Fd-3m YRh2(100) on P63/mcm Zr5Si3(10-10) | r2SCAN+rVV10 | work of interfacial separation 3.82 J/m² | shortest interatomic distance across the interface 2.29 Å | V_CPD 0.597 eV
copper ultraphosphate (P-1) | DFT-r2SCAN | pressure coefficient of the band gap dE_g/dP -17.9 meV/GPa | calculated band-gap deformation potential dE_g/d ln V 0.59 eV | calculated volume deformation potential of the minimum direct band gap 0.68 eV | volume scaling exponent of the magnetic moment -0.02 | inverse volume compressibility 32.8 GPa
Cd5TeS4 (R3m), hole-type charge carriers | HSE06 with spin–orbit coupling | thermopower at 300 K for a doping level of 1e+18 cm⁻³ 389 μV K⁻¹ | thermopower at 300 K for a doping level of 1e+19 cm⁻³ 192 μV K⁻¹ | thermopower at 300 K for a doping level of 1e+20 cm⁻³ 37 μV K⁻¹
B1 cadmium oxide | rev-vdW-DF2 | atomic volume 13.3 Å³/atom [observed: volume = 12.94 Å³/atom (diffraction)]
Tl2CrUCl8 (P-1) | r2SCAN+U+rVV10 | energy above the hull (EAH) 58 meV atom⁻¹ | ρ 4.68 g/cc | DFT+SOC formation energy -1.557 eV per atom
Sr2Ca2Bi2Cu3O10 (I4/mmm) | r2SCAN+U | average Bader charge of Sr 1.61 e | average Bader charge of Ca 1.57 e | average Bader charge of Bi 1.64 e | average Bader charge of Cu 1.06 e | average Bader charge of O -1.28 e
CuIn2SeS3 (P1) | DFT-r2SCAN | formation enthalpy -0.54 eV per atom
hexagonal vanadium disilicide, neutral point defect Va_Si, Si-rich conditions | DFT-r2SCAN | formation energy of the unrelaxed defect 2.66 eV